Simulation summary

At the PBEsol+DMFT level, orthorhombic palladium monosilicide (PdSi) (-1.2% strain applied along the [001] axis) shows an electronic heat capacity coefficient γ of 1.048 mJ/(mol K²).

According to PBEsol+DMFT, orthorhombic Co2Ni3 (Immm) (at the lattice parameters of Rh2Ni3) has an electronic heat capacity coefficient γ of 187.25 mJ/(mol K²).

At the r2SCAN+rVV10 level, Rb2K3US6 (C2/m) shows an energy above hull of 87 meV/atom, a cohesive energy of 3.78 eV/atom, a states at Fermi level of 0.64 per eV per atom, an unenhanced Sommerfeld coefficient of 18.1 mJ/(mol K²), a density of 3.28 g/cm³ and a formation energy with spin-orbit coupling of -1.387 eV/atom.

According to PBEsol+DMFT, orthorhombic Ti5C2N3 (Immm) (biaxially strained by -3% in the (001) plane) has an electronic heat capacity coefficient γ of 8.97 mJ/(mol K²).

At the r2SCAN+rVV10 level, amorphous Si62Ca38 oxide (remark: a learned potential made the glass) shows a vibrational entropy at 300 K of 1.98 k_B per atom and a zero-point energy of 90.0 meV/atom.

At the r2SCAN meta-GGA level, rhombohedral Sc2ZrFe9 (R-3m) shows an energy above hull of 46 meV/atom, a cohesive energy of 4.75 eV/atom, a states at Fermi level of 0.54 per eV per atom, an unenhanced Sommerfeld coefficient of 15.4 mJ/(mol K²) and a density of 6.67 g/cm³.

At the r2SCAN meta-GGA level, SmCo3P2 (Pmmn) shows an energy above hull of 16 meV/atom, a states at Fermi level of 0.48 per eV per atom, an unenhanced Sommerfeld coefficient of 6.78 mJ/(mol K²), a density of 8.08 g/cm³ and a net moment without 4f moments of 1.25 μB per formula unit.

In the lab, TaSe2 (2H, P63/mmc) shows a density of 8.66 g/cm³. In the lab, TaSe2 (P63/mmc) shows a Sommerfeld coefficient of 4.5 mJ/(mol K²) (with the Fermi surface partly gapped by charge-density waves, from the heat capacity). At the r2SCAN+rVV10 level, 4Hc-TaSe2 (P63mc) shows an energy above hull of 0.0 meV/atom, a states at Fermi level of 0.45 per eV per atom, an unenhanced Sommerfeld coefficient of 3.18 mJ/(mol K²), a density of 8.41 g/cm³ and a formation energy with spin-orbit coupling of -0.937 eV/atom.